{"formula": "ordered Ba0.5Ca0.5F", "sg": "R-3m", "xc": "SevenNet-l3i5+D3(BJ) (machine-learned potential)", "formation energy [eV per atom]": -2.92}
{"formula": "GaIn2Ag3Te6", "sg": "C2", "xc": "r2SCAN meta-GGA", "formation energy [eV per atom]": -0.35}
{"formula": "MoGaYO6", "sg": "P2_1/c", "xc": "r2SCAN meta-GGA", "formation energy [eV per atom]": -2.64}
{"formula": "MgGa2", "sg": "P6/mmm", "xc": "HSE06 hybrid DFT", "formation energy [eV per atom]": -0.11, "experiment": "MgGa2 (phase not stated): formation enthalpy = -27.72 kJ/mol, or -0.09575 eV/atom (derived from measured fusion and liquid mixing enthalpies, fusion and mixing calorimetry)"}
{"formula": "Hg2Mg2Ag3Tl5Na2S14", "sg": "C2/m", "xc": "r2SCAN meta-GGA", "formation energy [eV per atom]": -0.49}
{"formula": "PtNb3S6Se2", "sg": "P3m1", "xc": "r2SCAN+rVV10", "formation energy [eV per atom]": -1.00}
{"formula": "GdPt", "sg": "Pnma", "xc": "BLYP", "formation energy [eV per atom]": -1.42, "experiment": "formation enthalpy = -218.6 kJ/mol, or -1.133 eV/atom (powder, direct synthesis calorimetry)"}
{"formula": "iron(III) iodide", "sg": "R-3", "xc": "MACE-MPA-0 (machine-learned potential)", "remark": "doubtful: it includes the strain energy of another functional's geometry", "formation energy [eV per atom]": -0.28}
{"formula": "CaIr2O5", "sg": "P4/mmm", "xc": "r2SCAN meta-GGA", "formation energy [eV per atom]": -1.23}
{"formula": "C12H12Br2Cl2AuN2", "sg": "P-1", "xc": "r2SCAN+D3(BJ)", "formation energy [eV per atom]": -0.13}
{"formula": "trinickel phosphide", "sg": "P4_2/n", "xc": "r2SCAN meta-GGA", "formation energy [eV per atom]": -0.42, "experiment": "Ni3P (I-4): formation enthalpy = -0.57 eV/atom"}
{"formula": "BiAlCdTe", "sg": "R3m", "xc": "r2SCAN meta-GGA", "formation energy [eV per atom]": -0.29}
{"formula": "InAl2As2Sb", "sg": "Cm", "xc": "DFT (PBEsol)", "formation energy [eV per atom]": -0.26}
{"formula": "PuCuBr5", "sg": "C2/c", "xc": "r2SCAN+rVV10", "formation energy [eV per atom]": -1.20}
{"formula": "half-Heusler SnPdZr", "xc": "r2SCAN meta-GGA", "formation energy [eV per atom]": -0.86}
{"formula": "RuSc6Se2", "sg": "P-62m", "xc": "DFT (PBEsol)", "formation energy [eV per atom]": -0.88}
{"formula": "In2C3N6", "sg": "Pnnm", "xc": "r2SCAN meta-GGA", "formation energy [eV per atom]": 0.00}
{"formula": "Ba16TiSn7O32", "sg": "C2/m", "xc": "r2SCANh", "formation energy [eV per atom]": -2.70}
{"formula": "Al2CuNi", "sg": "P4/mmm", "xc": "BEEF-vdW", "formation energy [eV per atom]": -0.43}
{"formula": "HfTiCSe", "sg": "P63mc", "xc": "r2SCAN meta-GGA", "formation energy [eV per atom]": -1.25}
{"formula": "BaBe2P2", "sg": "P-3m1", "xc": "DFT (PBEsol)", "formation energy [eV per atom]": -0.62}
{"formula": "α-lithium orthoborate", "xc": "DFT (PBE)", "formation energy [eV per atom]": -2.26}
{"formula": "Cu2Te3", "sg": "C2/m", "xc": "optB86b-vdW", "formation energy [eV per atom]": 0.00}
{"formula": "Pt4CuIr", "sg": "I422", "xc": "PET-OMat-S (machine-learned potential)", "formation energy [eV per atom]": 0.24}